Calculations on BeCuP in F-43m, no. 216 with PBEsol (remark: without LO-TO splitting) yield a highest Γ-point phonon frequency of 396 1/cm.

Calculations on Bi2GaO5 in C2/c, no. 15 with r2SCAN (remark: has imaginary modes; without LO-TO splitting) yield a highest Γ-point phonon frequency of 718 1/cm.

Calculations on CuInBi in P6_3mc, no. 186 with optB88-vdW (remark: without LO-TO splitting) yield a highest Γ-point phonon frequency of 139 1/cm.

With PET-MAD-S 1.6 (machine-learned potential), we obtain for Nb3Ru2Cu in P4/mmm, no. 123 (remark: without LO-TO splitting) a highest Γ-point phonon frequency of 197 1/cm.

Calculations on Ag2SnTeSe2 in Cmc2_1, no. 36 with r²SCAN+rVV10 (remark: without LO-TO splitting) yield a highest Γ-point phonon frequency of 245 1/cm.

With PBEsol, we obtain for Ta3WRu2 in Imma, no. 74 (remark: without LO-TO splitting) a highest Γ-point phonon frequency of 210 1/cm.

With r2SCAN, we obtain for zirconium molybdenum phosphate (Zr2MoO4(PO4)2) in Pbcn, no. 60 (remark: without LO-TO splitting) a highest Γ-point phonon frequency of 1189 1/cm.

Calculations on In4As2PSb in I-4, no. 82 (+2% (001) biaxial strain, out-of-plane dimension fixed) with GFN1-xTB (tight binding) (remark: without LO-TO splitting) yield a highest Γ-point phonon frequency of 295 1/cm.

Calculations on CaY2Se2S2 in P2/m, no. 10 with r²SCAN+rVV10 (remark: without LO-TO splitting) yield a highest Γ-point phonon frequency of 277 1/cm.

Calculations on platinum diantimonide (PtSb2) in Fm-3m, no. 225 with optB86b-vdW (remark: without LO-TO splitting) yield a highest Γ-point phonon frequency of 134 1/cm. In the lab, PtSb2 (Pa-3) shows a highest zone-centre phonon of 202 cm⁻¹ (single crystal, 295 K, far-infrared reflectivity).

With HSE06, we obtain for YScIn2N4 in I4/mmm, no. 139 (remark: without LO-TO splitting) a highest Γ-point phonon frequency of 511 1/cm.

Calculations on SrYB2O6 in R-3, no. 148 with WC (remark: without LO-TO splitting) yield a highest Γ-point phonon frequency of 1238 1/cm.